Computed values

| crystal | space group | case | theory | volume [Å³/atom] | expt. |
|---|---|---|---|---|---|
| ferroelectric orthorhombic hafnium(IV) oxide | - | (001) plane strained biaxially by -2% | PET-OMAD-S (machine-learned potential) | 10.6 | unstrained HfO2 (P21/c): volume 11.53 Å³/atom (diffraction) |
| HP1-silicon(IV) sulfide | P21/c | -2.4% axial strain in the [001] direction | vdW-DF-C09 | 21.9 | unstrained SiS2 (I-42d): volume 21.34 Å³/atom (diffraction) |
| S2SnSr | P21/m | - | MACE-MPA-0 (machine-learned potential) | 27.1 | - |
| O7SnTa2 | P21/c | spin-paired calculation | r2SCAN+rVV10 | 11.9 | O7SnTa2 (C2/c): volume 11.56 Å³/atom (diffraction) |
| Sc4TaP5 | Immm | - | SevenNet-l3i5 (machine-learned potential) | 18.0 | - |
| Ir4Mg3Zr | Im-3m | - | PET-OMat-S (machine-learned potential) | 15.8 | - |
| PtPdNi2Si2 | P4mm | -1.6% uniaxial strain along [001] | HSE06 | 12.4 | - |
| MoNbPd | P4/nmm | - | r2SCAN | 16.2 | - |
| CCaCl2EuN2 | Cm | - | r2SCAN | 19.4 | - |
| CsCu3SSe | P3m1 | - | PBEsol | 27.3 | - |
| BaGaPtSn2 | Imm2 | - | r2SCAN | 25.5 | - |
| SnGe3C4 | Cm | - | PET-OMat-S (machine-learned potential) | 18.3 | - |